- HfFe2Ge in Fm-3m: PBEsol bulk modulus 219 GPa
- amorphous Ge32Se39Te29: r²SCAN+rVV10 (remark: a learned potential made the glass; this method failed its lab check; its conductivities tend to be low) Allen-Feldman thermal conductivity (100 K) 0.125 W/(m K), Allen-Feldman thermal conductivity (150 K) 0.131 W/(m K), Allen-Feldman thermal conductivity (200 K) 0.134 W/(m K), Allen-Feldman thermal conductivity (250 K) 0.135 W/(m K), Allen-Feldman thermal conductivity (400 K) 0.137 W/(m K), Allen-Feldman thermal conductivity (500 K) 0.137 W/(m K)
- Cu2SnS3(010) on top of AlSb(110): r²SCAN+rVV10 with HSE06 band edges valence offset (film less substrate) 0.17 eV, conduction offset (film less substrate) -0.78 eV
- ScAgAl in P-6m2: r2SCAN magnetisation 0.053 T, spin polarisation at Fermi level 37 %
- amorphous Si0.73Mg0.27OxNy (N/(N+O) = 0.73): r²SCAN+rVV10 (remark: a learned potential made the glass) Cahill-Pohl minimum thermal conductivity at 300 K 1.5 W/(m K), Cahill-Pohl minimum thermal conductivity at high temperature 2.1 W/(m K), longitudinal speed of sound 8.80 km/s, transverse speed of sound 5.02 km/s
- TiNbAl6 in P4/mmm, no. 123: r2SCAN unscreened plasma energy of free electrons 2.78 eV, least unscreened plasma energy over polarisations 2.48 eV, lowest plasmon 17.04 eV, sunlight absorbed by an opaque piece 48 %, daylight through a 10 nm film 17 %, width of hyperbolic range 0.00 eV
- disilicon hexabromide in C2/m, no. 12: r²SCAN+rVV10 shear modulus 5.5 GPa, Young's modulus 13.7 GPa, Poisson ratio 0.24, density 3.36 g/cm³, hydrostatic bulk modulus 8.8 GPa, universal anisotropy index 1.1
- Tm4O4(BO3)Cl in P21/c, no. 14, Be replacing B (Be_B): r²SCAN with HSE06 band edges (remark: 4f levels left out) transition level above valence band (+1/0) 0.65 eV, transition level below conduction band (+1/0) 5.88 eV, transition level above valence band (0/-1) 1.15 eV, transition level below conduction band (0/-1) 5.38 eV
- indium triiodide in R-3, no. 148: HSEsol calculated band gap 2.6 eV; vs observed: band gap = 2.01 eV (powder, diffuse reflectance)
- Ba2La4FeCo in R3m, 1 + 1 superlattice: PBEsol volume 34 Å³/atom
- Li4Fe2O5 in Cmmm, no. 65: r²SCAN+U shifted to the HSE06 gap refractive index at 589 nm (along a) 2.13, refractive index at 589 nm (along b) 2.07, refractive index at 589 nm (along c) 2.18
- Rb4RhSbCl12 in P4/mmm, no. 123: r²SCAN+rVV10 energy above hull 0.0 meV/atom, cohesive energy 3.17 eV/atom, density 3.40 g/cm³, formation energy with spin-orbit coupling -1.629 eV/atom
- Ba2InSi in Amm2, no. 38: r2SCAN plasma frequency 1.80 eV, rms Fermi velocity 3.08 ×10⁵ m/s, resistivity times mean free path 52.4 ×10⁻¹⁶ Ω m², lowest plasma frequency 0.82 eV, highest plasma frequency 2.25 eV, resistivity times mean free path along best axis 36.0 ×10⁻¹⁶ Ω m²
- MnCo3Ga2 in P-3m1, no. 164, -1.2% uniaxial strain along [1-100]: PBEsol net moment 0.7 μB/atom
- EuCoGe3 in I4mm, (100) surface, 8.5 Å film: PBEsol net moment 1.4 μB/atom
- Ru3IrGa4 in Pmmm, 193Ir Mössbauer spectrum: r2SCAN isomer shift against Ir metal (Ir) -1.01 mm/s
- CaCrAlO4 in Pnma, random alloy: r²SCAN+U density 4.42 g/cm³, volume above Vegard's law 0.1 %
- Rb5RhSeO2 in P4/mmm: PBEsol (remark: doubtful) mean electron mass 3.89 m_e
- WMoTeSeS2 in P3m1, no. 156, at 600 K: r²SCAN+rVV10 frequency below which heat is carried in 100 nm grains (50%) 98 cm-1, frequency below which heat is carried in 100 nm grains (90%) 151 cm-1
- RbSbO2 in C2/c, no. 15: r2SCAN electrons per atom (filled shells, Rb 4p) 6.0, band centre from the valence band top (filled shells, Rb 4p) -10.30 eV, electrons per atom (filled shells, Sb 5s) 1.4, band centre from the valence band top (filled shells, Sb 5s) -6.64 eV, electrons per atom (filled shells, Sb 5p) 1.7, band centre from the valence band top (filled shells, Sb 5p) -3.32 eV
- zircon-type holmium vanadate: r²SCAN shifted to the HSE06 gap refractive index at 589 nm (across c) 2.02, refractive index at 589 nm (along c) 2.21
- SrVO3 in P63/mmc, no. 194, u: 7.0, double counting: following, bands: r2scan, kelvin: 600: r²SCAN+DMFT at 600 K with U = 7 eV magnetic ions' share of the states at the poorer edge of the gap by DMFT, taken as 0 if there is no gap or a wide band sets it 0.00 %
- GdBiO3 in P31m, no. 157: r2SCAN shear modulus 38 GPa, Young's modulus 103 GPa
- yttrium sesquitelluride in R-3m, no. 166, Zr replacing Y (Zr_Y), in the growth that favours it most: r²SCAN+rVV10 with HSE06 band edges (remark: further charges may be stable) formation energy with Fermi level at valence band top (charge +1) -0.23 eV, formation energy with Fermi level at valence band top (charge 0) 0.96 eV, formation energy with Fermi level at valence band top (charge -1) 2.59 eV
- ScZrCd6 in P-6m2, no. 187: r2SCAN unscreened plasma energy of free electrons 3.62 eV, least unscreened plasma energy over polarisations 3.49 eV, lowest plasmon 11.53 eV, plasmonic quality −ε1/ε2 at 633 nm 0.20, sunlight absorbed by an opaque piece 42 %, daylight through a 10 nm film 31 %
- Ba2Ru3O10 in C2/m, no. 12, 99Ru Mössbauer resonance: r2SCAN mean isomer shift against Ru metal 0.11 mm/s
- ReBe2 in P63/mmc, (10-11) surface, ending in half a plane of Re over ReBe: r2SCAN work function 4.8 eV
- ZnGaAlO4 in Imma, Zn vacancy: HSE06 (remark: further charges may be stable) transition level below conduction band (+4/+2) 4.49 eV
- Cu3Sn in Pm-3m: r2SCAN mean Bader basin volume (Cu) 12.8 Å³, mean Bader basin volume (Sn) 17.7 Å³
- PdSnAs2 in C2/m, no. 12: r2SCAN mean Bader basin volume (Pd) 19.9 Å³, mean Bader basin volume (Sn) 21.1 Å³, mean Bader basin volume (As) 21.0 Å³
- InGa3AsBi3 in Amm2, no. 38: BEEF-vdW lowest optical phonon at the zone centre (negative if imaginary) 15.70 cm⁻¹
- ZrTiO4 in P-421m, +2% uniaxial strain along [001]: G0W0+BSE binding energy of the lowest direct exciton 0.588 eV, refractive index at 589 nm with excitons 2.464; vs observed: ZrTiO4 (Pbcn): refractive index = 2.2 (film, at 500 nm)